First-principles data

PtFeO$_2$ (R-3m); r2SCAN+U; formation energy relative to the convex hull: 72 meV atom⁻¹; DOS(E$_F$): 0.11 per eV per atom; Sommerfeld constant without mass enhancement: 1.08 mJ/(mol K²); ρ$_{calc}$: 10.11 g/cc; ΔH$_f$ (incl. SOC): -1.133 eV per atom
Rh$_2$Ti$_4$N (Fd-3m); r²SCAN; formation energy relative to the convex hull: 10 meV atom⁻¹; E$_{coh}$: 6.00 eV per atom; DOS(E$_F$): 1.03 per eV per atom; Sommerfeld constant without mass enhancement: 17.08 mJ/(mol K²); ρ$_{calc}$: 7.09 g/cc
TaTiGeC (P6$_3$mc); r²SCAN; formation energy relative to the convex hull: 2 meV atom⁻¹; E$_{coh}$: 6.76 eV per atom; DOS(E$_F$): 0.47 per eV per atom; Sommerfeld constant without mass enhancement: 4.44 mJ/(mol K²); ρ$_{calc}$: 9.53 g/cc; ΔH$_f$ (incl. SOC): -0.727 eV per atom
Al$_9$Pt$_2$Y (I4$_1$/amd); r²SCAN; formation energy relative to the convex hull: 133 meV atom⁻¹; E$_{coh}$: 4.55 eV per atom; DOS(E$_F$): 0.37 per eV per atom; Sommerfeld constant without mass enhancement: 10.3 mJ/(mol K²); ρ$_{calc}$: 6.00 g/cc; ΔH$_f$ (incl. SOC): -0.559 eV per atom
Y$_4$PS (C2/m); r2SCAN+rVV10; formation energy relative to the convex hull: 67 meV atom⁻¹; E$_{coh}$: 5.38 eV per atom; DOS(E$_F$): 0.58 per eV per atom; Sommerfeld constant without mass enhancement: 8.22 mJ/(mol K²); ρ$_{calc}$: 4.34 g/cc
TiZrCN (R3m); r²SCAN; formation energy relative to the convex hull: 69 meV atom⁻¹; E$_{coh}$: 7.15 eV per atom; DOS(E$_F$): 0.30 per eV per atom; Sommerfeld constant without mass enhancement: 2.84 mJ/(mol K²); ρ$_{calc}$: 6.11 g/cc
BiYLaTe (R3m); r2SCAN+rVV10; formation energy relative to the convex hull: 16 meV atom⁻¹; E$_{coh}$: 4.89 eV per atom; DOS(E$_F$): 0.43 per eV per atom; Sommerfeld constant without mass enhancement: 4.04 mJ/(mol K²); ρ$_{calc}$: 7.21 g/cc; ΔH$_f$ (incl. SOC): -1.467 eV per atom
Nb13V3 (Amm2); r²SCAN; formation energy relative to the convex hull: 35 meV atom⁻¹; E$_{coh}$: 6.08 eV per atom; DOS(E$_F$): 1.02 per eV per atom; Sommerfeld constant without mass enhancement: 38.4 mJ/(mol K²); ρ$_{calc}$: 8.11 g/cc
Ga$_6$Sr$_5$ (Cmmm); r²SCAN; formation energy relative to the convex hull: 18 meV atom⁻¹; E$_{coh}$: 2.88 eV per atom; DOS(E$_F$): 0.67 per eV per atom; Sommerfeld constant without mass enhancement: 17.4 mJ/(mol K²); ρ$_{calc}$: 4.34 g/cc
Pd$_9$Ca$_2$Sr (R-3m); r²SCAN; formation energy relative to the convex hull: 0.0 meV atom⁻¹; E$_{coh}$: 4.15 eV per atom; DOS(E$_F$): 0.75 per eV per atom; Sommerfeld constant without mass enhancement: 21.2 mJ/(mol K²); ρ$_{calc}$: 8.37 g/cc
PdTe (R-3m); r2SCAN+rVV10; formation energy relative to the convex hull: 72 meV atom⁻¹; E$_{coh}$: 3.78 eV per atom; DOS(E$_F$): 0.49 per eV per atom; Sommerfeld constant without mass enhancement: 2.32 mJ/(mol K²); ρ$_{calc}$: 8.58 g/cc; ΔH$_f$ (incl. SOC): -0.296 eV per atom [experiment: PdTe (P63/mmc): cohesive energy = 626 kJ/mol (heats of formation), Sommerfeld coefficient = 6.3 mJ/(mol K²) (below 10 K, from the heat capacity, on a polycrystal); PdTe (kotulskite, P63/mmc): formation enthalpy = -37.7 kJ/mol (298.15 K); PdTe (kotulskite, nickeline type, P63/mmc): density = 9.18 g/cm³]
Sn$_3$Hg$_3$Th$_2$ (Pmmm); r²SCAN; formation energy relative to the convex hull: 7 meV atom⁻¹; E$_{coh}$: 3.28 eV per atom; DOS(E$_F$): 0.55 per eV per atom; Sommerfeld constant without mass enhancement: 10.32 mJ/(mol K²); ρ$_{calc}$: 11.34 g/cc; ΔH$_f$ (incl. SOC): -0.423 eV per atom
GaFeCrC (P-3m1); r²SCAN; formation energy relative to the convex hull: 117 meV atom⁻¹; E$_{coh}$: 4.63 eV per atom; DOS(E$_F$): 0.14 per eV per atom; Sommerfeld constant without mass enhancement: 1.36 mJ/(mol K²); ρ$_{calc}$: 6.93 g/cc
NiBi$_2$TeO$_8$ (Cmmm); r2SCAN+U; formation energy relative to the convex hull: 118 meV atom⁻¹; DOS(E$_F$): 0.20 per eV per atom; Sommerfeld constant without mass enhancement: 5.8 mJ/(mol K²); ρ$_{calc}$: 7.67 g/cc; ΔH$_f$ (incl. SOC): -1.031 eV per atom
AlMnHf$_2$ (P4/mmm); r²SCAN; formation energy relative to the convex hull: 90 meV atom⁻¹; E$_{coh}$: 5.13 eV per atom; DOS(E$_F$): 0.22 per eV per atom; Sommerfeld constant without mass enhancement: 2.08 mJ/(mol K²); ρ$_{calc}$: 10.69 g/cc; ΔH$_f$ (incl. SOC): -0.248 eV per atom
SnPd$_6$Y$_{12}$ (Im-3); r²SCAN; formation energy relative to the convex hull: 22 meV atom⁻¹; E$_{coh}$: 4.76 eV per atom; DOS(E$_F$): 0.66 per eV per atom; Sommerfeld constant without mass enhancement: 29.6 mJ/(mol K²); ρ$_{calc}$: 6.10 g/cc; ΔH$_f$ (incl. SOC): -0.689 eV per atom
Y$_3$CSe (C2/c); r²SCAN; formation energy relative to the convex hull: 54 meV atom⁻¹; E$_{coh}$: 5.58 eV per atom; DOS(E$_F$): 0.40 per eV per atom; Sommerfeld constant without mass enhancement: 4.65 mJ/(mol K²); ρ$_{calc}$: 5.00 g/cc
Fe$_5$As$_4$ (I4/m); r²SCAN; formation energy relative to the convex hull: 6 meV atom⁻¹; E$_{coh}$: 3.96 eV per atom; DOS(E$_F$): 0.38 per eV per atom; Sommerfeld constant without mass enhancement: 8.01 mJ/(mol K²); ρ$_{calc}$: 7.29 g/cc
LaPdGe (I41md); r²SCAN; formation energy relative to the convex hull: 7 meV atom⁻¹; E$_{coh}$: 4.98 eV per atom; DOS(E$_F$): 0.55 per eV per atom; Sommerfeld constant without mass enhancement: 3.90 mJ/(mol K²); ρ$_{calc}$: 7.60 g/cc
ZnIrNiY$_2$ (Imm2); r²SCAN; formation energy relative to the convex hull: 0.0 meV atom⁻¹; E$_{coh}$: 4.95 eV per atom; DOS(E$_F$): 0.55 per eV per atom; Sommerfeld constant without mass enhancement: 6.50 mJ/(mol K²); ρ$_{calc}$: 8.56 g/cc; ΔH$_f$ (incl. SOC): -0.647 eV per atom
LaBa$_3$S$_4$ (Cmmm); r2SCAN+rVV10; formation energy relative to the convex hull: 33 meV atom⁻¹; E$_{coh}$: 5.32 eV per atom; DOS(E$_F$): 0.26 per eV per atom; Sommerfeld constant without mass enhancement: 4.96 mJ/(mol K²); ρ$_{calc}$: 4.66 g/cc
GaAu$_8$Mg$_2$ (Immm); r²SCAN; formation energy relative to the convex hull: 32 meV atom⁻¹; E$_{coh}$: 3.37 eV per atom; DOS(E$_F$): 0.26 per eV per atom; Sommerfeld constant without mass enhancement: 6.7 mJ/(mol K²); ρ$_{calc}$: 14.48 g/cc; ΔH$_f$ (incl. SOC): -0.315 eV per atom
Sc6Mg2Al (P-3m1); r²SCAN; formation energy relative to the convex hull: 113 meV atom⁻¹; E$_{coh}$: 3.50 eV per atom; DOS(E$_F$): 1.04 per eV per atom; Sommerfeld constant without mass enhancement: 22.05 mJ/(mol K²); ρ$_{calc}$: 2.79 g/cc
Nb$_3$Hf$_2$P$_2$ (C2/m); r²SCAN; formation energy relative to the convex hull: 100 meV atom⁻¹; E$_{coh}$: 6.41 eV per atom; DOS(E$_F$): 0.45 per eV per atom; Sommerfeld constant without mass enhancement: 7.35 mJ/(mol K²); ρ$_{calc}$: 9.54 g/cc; ΔH$_f$ (incl. SOC): -0.869 eV per atom